Computed values

Crystal; Space group; System; Theory; Result; experiment
AgI; Fm-3m; -; r²SCAN+rVV10; volume 28.0 Å³/atom; AgI (P6mm): volume 34.45 Å³/atom (diffraction)
Lu₂AgBiTe₂; P-3m1, #164; -; r²SCAN+rVV10; formation energy -0.93 eV/atom; -
Na₁₆In₂S₇; P4/mmm, #123; -; r²SCAN+rVV10; "density 2.35 g/cm³; energy above competing phases 34 meV/atom; cohesive energy 2.87 eV/atom; states at Fermi level 0.07 per eV per atom"; -
rutile GeO₂; P4₂/mnm, #136; (100) plane strained biaxially by +1%; DFT-PBEsol; calculated smallest direct gap 1.429 eV; unstrained GeO2 (rutile, P42/mnm): band gap 4.68 eV (10 K, optical absorption)
half-Heusler MnCoSb; -; -; DFT-HSE06; calculated band gap 0.00 eV; -
Rb₂PtC₂; P-3m1, #164; (0001) plane strained biaxially by +1.5%; revPBE; calculated smallest direct gap 1.063 eV; -
SeO₂; Pna2₁, #33; -; r²SCAN+rVV10; "density 4.26 g/cm³; energy above competing phases 31 meV/atom; cohesive energy 3.52 eV/atom"; SeO2 (selenolite, tetragonal, P42/mbc): density 4.161 g/cm³ (299 K, X-ray diffraction)
ordered Nb₀.₅Ta₀.₅; Pm-3m, #221; -; revPBE; "density of states within about 0.2 eV of the Fermi level 1.516 states/eV per atom; mean Fermi velocity 5.212 10⁵ m/s; shear modulus (Hill average) 49.39 GPa; Young's modulus (Hill average) 136.0 GPa; elastic constant C11 255.7 GPa; elastic constant C12 148.8 GPa"; -
HfNbC₂; P4/mmm, #123; periodic 1/1 multilayer; DFT-r2SCAN; bulk modulus 278 GPa; -
BaMnO₂; P4/mmm, #123; double counting: following, kelvin: 600; PBEsol+DMFT at 600 K, paramagnetic; "gap of the paramagnet by DMFT 0.0 eV; paramagnet's largest lasting local moment along one axis by DMFT 4.5 μB; largest instantaneous local moment along one axis by DMFT 4.60 μB"; -
AsSbCl3I3; P3; sheet, 1 layer; MACE-MPA-0+D3(BJ) (machine-learned potential); cleavage energy 0.15 J/m2; -
ordered Al₀.₅In₁.₅O₃; R3, #146; -; MACE-MPA-0 (machine-learned potential); lowest optical phonon at the zone centre (negative if imaginary) 127.7 cm⁻¹; -
LiB; P6/mmm, #191; -; r²SCAN+rVV10; calculated band gap 0.00 eV; -
GaB₂P₃; I-4m2, #119; -; DFT-PBEsol; bulk modulus 133 GPa; -
Y₂Rh₂B; C2/c, #15; without spin polarization; DFT-r2SCAN; volume 18.1 Å³/atom; -
Tl4V2O7; R-3m; -; r²SCAN+rVV10; formation energy -1.84 eV/atom; -
Li₂CuN; Pbcm, #57; -; DFT-HSE06; "calculated least direct gap 1.39 eV; density 3.42 g/cm³; energy above competing phases 45 meV/atom"; -
ordered Ga₀.₅Al₀.₅N; P3m1, #156; (11-20) plane strained biaxially by +2%; DFT-PBEsol; mean electron effective mass 0.22 m_e; -
half-Heusler LiMgSb; F-43m; -; DFT-HSE06; calculated least direct gap 2.26 eV; -
ThCN; C2/m, #12; without spin polarization; DFT-r2SCAN; "density 8.38 g/cm³; cohesive energy 7.26 eV/atom"; -
MgGeN₂; P3m1, #156; -; DFT-PBEsol; lowest optical phonon at the zone centre (negative if imaginary) 157.4 cm⁻¹; -
NV⁻ in diamond with cap Ge at (+2, +2, +2)% strain; -; -; r²SCAN with broken-symmetry determinants; zero-spin state above the triplet 0.16 eV; -
CoMn2O5(OH); P21; -; r²SCAN+rVV10; "largest atomic moment 2.38 μB; magnetisation 0.00 T; lead of parallel spins over the best other order -35 meV per magnetic atom"; -
Ni₂As; P-62m, #189; -; DFT-r2SCAN; "shear modulus 25 GPa; Young's modulus 73 GPa"; -
BaCu₂Al; R-3m, #166; -; DFT-r2SCAN; spin polarisation of the current, negative for the minority spin 0.0 %; -
NbSe₂I₂; P-1, #2; -; DFT-PBE; volume 35.6 Å³/atom; -
HgCrO₄; P2₁/c, #14; -; r²SCAN+rVV10; "density 6.37 g/cm³; energy above competing phases -39 meV/atom; cohesive energy 4.00 eV/atom"; density 6.14 g/cm³
LuZrSb; I4/mmm, #139; -; r²SCAN+rVV10; "density 8.93 g/cm³; cohesive energy 5.32 eV/atom; states at Fermi level 0.89 per eV per atom"; -
dolomite-type BaSn(BO₃)₂; -; -; DFT-PBE; "density 4.66 g/cm³; energy above competing phases -12 meV/atom; cohesive energy 6.02 eV/atom"; -
MgIn2S4; R-3m; -; DFT-HSE06; net magnetic moment 0.00 μB/atom; -
LiFeTcO₄; Imma, #74; -; DFT-HSE06; "largest atomic moment 3.81 μB; magnetisation 1.25 T"; -
CaF2-type CoSi₂; -; point defect Bi_Si, 1 in every 16 substituted; SevenNet-0 (machine-learned potential); substitution energy 2.41 eV; -